Simulation summary

We ran HSEsol+SOC on LiYTe2 in #141 and found that its softest optical mode frequency at q = 0 (negative if unstable) is 48.72 cm⁻¹. We ran DFT (PBEsol) on α-tellurium(IV) oxide in #92 (uniaxial strain ∥ [100]: +2.4%) and found that its softest optical mode frequency at q = 0 (negative if unstable) is 65.21 cm⁻¹, its direction-averaged optical dielectric constant is 5.999 and its directionally averaged long-wavelength refractive index is 2.449. Experiment gives unstrained TeO2 (alpha, tetragonal paratellurite, P41212) an electronic permittivity of 5.38 (single crystal, along c, 300 K, FT-IR reflectance). Experiment gives unstrained TeO2 (paratellurite, P41212) a refractive index of 2.41 (single crystal). When Nb3Rh in Pm-3n (+0.5% uniaxial strain along [110]) is calculated with DFT (PBEsol), the softest optical mode frequency at q = 0 (negative if unstable) is 106.5 cm⁻¹. We ran MACE-MPA-0 (machine-learned potential) on Co2Al2Si in #164 (uniaxial strain ∥ [0001]: +2%) and found that its softest optical mode frequency at q = 0 (negative if unstable) is 188.6 cm⁻¹. We ran BEEF-vdW on Ti3Au in #123 ((001)-plane biaxial strain: +1%) and found that its softest optical mode frequency at q = 0 (negative if unstable) is 99.31 cm⁻¹. We ran r2SCAN meta-GGA on PbSi5C4Ge2 in P3m1 and found that its softest optical mode frequency at q = 0 (negative if unstable) is 47.19 cm⁻¹. When Fe2NiPd in #65 is calculated with EAM (force field), the softest optical mode frequency at q = 0 (negative if unstable) is 77.32 cm⁻¹. We ran r2SCAN meta-GGA on In2BP3 in I-4m2 (-1.5% uniaxial strain along [001]) and found that its softest optical mode frequency at q = 0 (negative if unstable) is 57.23 cm⁻¹, its average lattice thermal conductivity at 300 K is 11.92 W/m-K, its basal-plane (⊥ c) lattice thermal conductivity at T = 300 K is 12.64 W/m-K and its orientation-averaged phonon thermal conductivity at 300 K for isotopically pure material is 11.97 W/m-K. When tricalcium tungstate in #14 ((100)-plane biaxial strain: +1.2%) is calculated with PET-OMat-S (machine-learned potential), the softest optical mode frequency at q = 0 (negative if unstable) is 77.26 cm⁻¹. We ran PET-OMAD-S (machine-learned potential) on In3AlSbP3 in #25 and found that its softest optical mode frequency at q = 0 (negative if unstable) is 57.94 cm⁻¹. When molybdenum mononitride in #194 ((11-20) biaxial strain, ε_∥ = +2.4%, ε_⊥ = 0) is calculated with HSE06 hybrid DFT, the softest optical mode frequency at q = 0 (negative if unstable) is 103.2 cm⁻¹. When Ta3NbCo4Ge4 in #215 (uniaxial strain ∥ [110]: +1%) is calculated with MACE-MPA-0+D3(BJ) (machine-learned potential), the softest optical mode frequency at q = 0 (negative if unstable) is 101.0 cm⁻¹. When SrZrP2O8 in #12 (using the BaZrP2O8 cell parameters) is calculated with DFT (PBEsol), the softest optical mode frequency at q = 0 (negative if unstable) is -37.78 cm⁻¹, the direction-averaged optical dielectric constant is 3.030 and the directionally averaged long-wavelength refractive index is 1.741. We ran HSE06 hybrid DFT on MoCu2 in #166 and found that its softest optical mode frequency at q = 0 (negative if unstable) is 92.68 cm⁻¹. We ran DFT (PBEsol) on ScTaN2O in #46 and found that its softest optical mode frequency at q = 0 (negative if unstable) is 35.11 cm⁻¹. We ran DFT (PBEsol) on CoNiGe2Si2 in #166 and found that its softest optical mode frequency at q = 0 (negative if unstable) is 90.07 cm⁻¹, its phonon resistivity ρ_ph perpendicular to c at T = 300 K is 9.009 micro-ohm cm, its c-axis electron-phonon resistivity at 300 K is 10.80 micro-ohm cm, its λ_ep is 0.241 and its 300 K electron mean free path is 17.22 nm.